[r²SCAN] rhombohedral ordered Cs0.5K0.5F (space group R-3m): ΔHf = -2.89 eV/atom
[HSE06 with spin–orbit coupling] monoclinic Ba2Mg2As2O (space group C2/m), conduction electrons: maximum power factor per unit relaxation time (PF/τ) for Seebeck magnitudes ≥ 100 μV/K at 600 K = 8.1 ×10¹⁰ W/(m K² s), maximum power factor per unit relaxation time (PF/τ) for Seebeck magnitudes ≥ 100 μV/K at 900 K = 17 ×10¹⁰ W/(m K² s)
[PBEsol] hexagonal SrPt2Hg3 (space group P6/mmm): lowest optical-branch frequency at the BZ center (negative for an imaginary mode) = 20.25 1/cm
[HSE06] γ-Na2MoO4: ΔHf = -2.05 eV/atom [experiment: Na2MoO4 (Fd-3m): formation enthalpy -1466 kJ/mol (powder, 298.15 K, solution calorimetry in NaOH solution)]
[r²SCAN] tetragonal Am3Si6N11 (space group P4bm): magnetic moment per atom = 0.90 μB/atom
[PBEsol] trigonal RbBaSbCl6 (space group P312): calculated bandgap energy = 3.54 eV
[HSE06] orthorhombic YFeO3 (space group Pnma): calculated bandgap energy = 3.63 eV [experiment: band gap 2.58 eV]
[r²SCAN] trigonal Na7Cr4O8 (space group P-3m1), wavelength: 633, thickness: 10: a* (+ red, − green) = 25, b* = -4, chroma √(a*² + b*²) = 26, flat-surface absorptance averaged over the solar spectrum = 52 %, T_vis (daylight, 10 nm thick film) = 76 %, CIELAB a* − b* = 29
[PBEsol] tetragonal Li3BiS4 (space group I-42m) (remark: doubtful: two programs disagree under PBEsol): hole effective mass mh* harmonically averaged over directions = 0.590 m₀
[r2SCAN+U] Sn5W8O22 (space group P63/m): Pugh's ductility index (B/G) = 1.79, P-wave velocity VP = 3.93 km/s, shear wave velocity = 2.22 km/s, average sound velocity = 2.47 km/s, Debye temperature (ΘD) = 307 K, theoretical minimum κL = 0.81 W/(m·K)
[r2SCAN+rVV10] monoclinic Cs2CeSnSe4 (space group P2/m): cell volume per atom = 33.6 Å3/atom
[HSE06] triclinic Au4Se4Br3F (space group P1): calculated bandgap energy = 1.30 eV